First-principles data

| formula | space group | system | measured | theory | result |
|---|---|---|---|---|---|
| La-Mg-Ni compound La4Mg3Ni | P4/mmm | - | - | r2SCAN | ρ × λ (worst axis) 34.3 ×10⁻¹⁶ Ω m² |
| La-Fe-Sn compound La12Fe6Sn | Im-3 | - | - | r2SCAN | modulus of rigidity 13.8 GPa; Young's modulus (Y) 36.7 GPa; Poisson's ratio σ 0.33; ρ_calc 6.41 g/cc; bulk modulus (K) 37.0 GPa; universal elastic anisotropy index 0.03 |
| Al2CO | R-3m | - | - | LMBJ | electron effective mass 0.35 mₑ |
| SrLaZn4 | Imm2 | - | - | r2SCAN | shortest Zn–Zn distance 2.66 angstrom; La–Zn nearest-neighbor distance 3.14 angstrom; Sr–Zn nearest-neighbor distance 3.21 angstrom |
| Y2ScInN4 | I-4m2 | - | - | PBEsol | average volume per atom 13.2 Å^3/atom |
| barium bismuth oxide (Ba2Bi2O7) | Imma | Sn_{Bi}, 4d site at (0.25, 0.25, 0.75) | - | HSE06 | (+1/-1) level relative to the valence band maximum 0.78 eV; (+1/-1) level's depth below the conduction band minimum 0.65 eV |
| C3N | Cmmm | - | - | r²SCAN+rVV10 | real part of the dielectric function at 633 nm 3.3; ε″(633 nm) 3.0 |
| V-Ni-Zn compound VNi9Zn2 | P4/mmm | - | - | r²SCAN + spin-orbit coupling | V orbital moment for magnetization along the c axis -0.002 μB; orbital moment μL of V for spins parallel to the a axis -0.001 μB |
| BaSr(CO3)2 | C2/c | - | - | r2SCAN | per-atom electron population of the occupied Ba(5p) states 6.0; Ba 5p-band center vs. VBM (occupied states) -10.72 eV; per-atom electron population of the occupied C(2p) states 1.4; C 2p-band center vs. VBM (occupied states) -5.83 eV; per-atom electron population of the occupied O(2p) states 4.9; O 2p-band center vs. VBM (occupied states) -3.01 eV |
| rubidium manganese fluoride (Rb2MnF4) | I4/mmm | - | - | r²SCAN+U | phonon free energy Fph(50 K) 33 meV atom⁻¹; phonon free energy Fph(100 K) 28 meV atom⁻¹; phonon free energy Fph(200 K) 9 meV atom⁻¹; phonon free energy Fph(298 K) -22 meV atom⁻¹; phonon free energy Fph(600 K) -157 meV atom⁻¹; phonon free energy Fph(1000 K) -396 meV atom⁻¹ |
| ZrSeS | Pmn21 | - | ZrSeS (alloy, P-3m1): band gap = 1.32 eV (optical absorption) | HSE06 | theoretical minimum direct energy gap 1.46 eV; theoretical band gap including spin-orbit coupling 1.29 eV |
| Sc12Cu5Sn | Immm | - | - | r2SCAN | modulus of rigidity 39 GPa; Young's modulus (Y) 99 GPa |
| zinc osmium oxide (ZnOs2O6) | P42/mnm | - | - | r2SCAN | valence-band separation Ev1 − Ev2 within the VBM spin channel 0.00 eV |
| SbSiTe3 | R-3 | holes | - | HSE06 + spin-orbit coupling | maximum power factor divided by relaxation time at 300 K 6.7 ×10¹⁰ W/(m K² s); maximum power factor divided by relaxation time at 600 K 19 ×10¹⁰ W/(m K² s); maximum power factor divided by relaxation time at 900 K 33 ×10¹⁰ W/(m K² s) |
| C11b Zr2Cu(110) slab | - | film thickness 6.8 Å | - | PET-MAD-S 1.6 (machine-learned potential) | surface energy σ 1.89 J/m^2 |
| Zr-Pt-In compound ZrPtIn5 | P4/mmm | Ag_{In} (11-fold site), 1 out of 20 | - | PBEsol | electronic density of states near the Fermi level (within about 0.4 eV) 0.425 states/eV per atom |